First-principles data

Compound, Symmetry, System, Theory, Result, experiment
B2 RhAl, Pm-3m, -, "PET-OMATPES (a learned potential that was trained on r²SCAN), at its own relaxed structure and not DFT's", formation energy -1.17 eV per atom, "formation enthalpy = -212.7 kJ/mol (powder, direct synthesis calorimetry)"
B2 O6 Ti1 Zn1, No. 14, Vac_Zn defect, r²SCAN with HSE06 band edges, zero phonon line (electron capture at charge -1) 3.24 eV; relaxation energy (electron capture at charge -1) 1.29 eV; mean phonon energy (electron capture at charge -1) 82 meV; lower bound on the Huang Rhys factor (electron capture at charge -1) 15.7; classical barrier to nonradiative capture (electron capture at charge -1) 0.74 eV; emission peak if radiative (electron capture at charge -1) 1.95 eV, -
K4BeP2, R-3m, at 300 K, r²SCAN+rVV10, cubic forces at classical thermal displacements percent of harmonic 23; four phonon percent of heat carrying phonons scattering 12; tunnelling percent of conductivity 9, -
O6 Pb1 Sn2 Sr1, No. 146, -0.8% uniaxial strain parallel to [0001], HSE06+BSE, binding energy of the lowest direct exciton 0.470 eV; energy of the lowest bright exciton 3.374 eV; refractive index at 589 nm with excitons 2.239, -
tetragonal NbAs (001)/orthorhombic RuB2 (001) interface, -, -, r²SCAN+rVV10, shortest distance across 2.28 Å; contact potential 0.707 eV, -
PuBr2, P-3m1, -, HSE06 hybrid DFT, computed gap of one spin 5.12 eV, -
Hf8 Zr3, No. 166, -, r2SCAN meta-GGA, plasma frequency 5.47 eV; rms Fermi velocity 4.34 ×10⁵ m/s; resistivity times mean free path 7.61 ×10⁻¹⁶ Ω m²; lowest plasma frequency 4.98 eV; highest plasma frequency 5.70 eV; resistivity times mean free path along best axis 6.89 ×10⁻¹⁶ Ω m², -
Al1 Ga3 O6, No. 2, mobile electrons, r²SCAN+SOC, Seebeck coefficient at 900 K (doping 1e+18 per cm³) -485 μV/K; Seebeck coefficient at 900 K (doping 1e+19 per cm³) -290 μV/K; Seebeck coefficient at 900 K (doping 1e+20 per cm³) -119 μV/K, -
Lu0.375Y0.625VO3, No. 62, chemically disordered alloy, r²SCAN+U, mean sizes of spin moments in atomic spheres (V) 1.52 μB, -
Au1 P1 Se3 Sn1, No. 2, -, r²SCAN+rVV10, volume 26.7 Å³ per atom, -
As2 Bi1 La4 P1, No. 10, -, r²SCAN+rVV10, shear modulus 40.8 GPa; Young's modulus 102 GPa; Poisson ratio 0.25; density 6.40 g/cm³; hydrostatic bulk modulus 67.4 GPa; universal anisotropy index 0.93, -
CrSnO4, C2/m, at 600 K, r²SCAN+U, cubic forces at classical thermal displacements percent of harmonic 19; four phonon percent of heat carrying phonons scattering 7; tunnelling percent of conductivity 3, -
As2 Te1 Zr1, No. 6, -, r²SCAN+rVV10 shifted to the HSE06 gap, refractive index at 589 nm (along b) 2.49; refractive index at 589 nm (nearly perpendicular to the bc plane) 3.98; refractive index at 589 nm (at 3° from c) 3.35, -
Ag1 Bi1 P2 Se6, No. 148, -, "HSE06, corrected for spin-orbit coupling", formation energy -0.22 eV per atom, -
C3 N2 O1 Zr6, No. 12, -, r2SCAN meta-GGA, field gradient Vzz (O) -0.67 ×10²¹ V/m²; field gradient's asymmetry (O) 0.28; quadrupole coupling size (O) 0.415 MHz; highest NQR line (O) 0.123 MHz; field gradient Vzz (N) -0.55 ×10²¹ V/m²; field gradient's asymmetry (N) 0.53, -
Sc2ZnAl3, P63/mmc, -, r2SCAN meta-GGA, states at the Fermi level 0.66 per eV per atom, -
Ga1 Ru1 Sc1, No. 189, -, r2SCAN meta-GGA, states at the Fermi level 0.66 per eV per atom, -
F11 Pr1 Zr2, No. 72, -, r²SCAN shifted to the HSE06 gap, refractive index at 589 nm (along a) 1.51; refractive index at 589 nm (along b) 1.51; refractive index at 589 nm (along c) 1.50, -
Mg3Rh2AuIn3, P-62m, -, r2SCAN meta-GGA, field gradient Vzz (In) -7.11 ×10²¹ V/m²; field gradient's asymmetry (In) 0.36; quadrupole coupling size (In) 133 MHz; highest NQR line (In) 21.9 MHz, -
Cs2NaTl3Cl6, C2/m, -, HSE06 hybrid DFT, computed band gap 4.33 eV, -
Au1 In1 Pd2, No. 225, -, r2SCAN meta-GGA, "electrons per atom (filled shells, In 5p) 2.1; band centre from the Fermi level (filled shells, In 5p) -3.77 eV", -
Al1 Mo1 Rh2, No. 123, -, r2SCAN meta-GGA, bulk modulus 252 GPa, -
CsCl-type ScPt, -, -, revPBE, formation energy -1.21 eV per atom, formation enthalpy = -209.6 kJ/mol
ZrRuAs, P-62m, "neutral Ru vacancy, Ru-rich", r2SCAN meta-GGA, formation energy 0.80 eV, -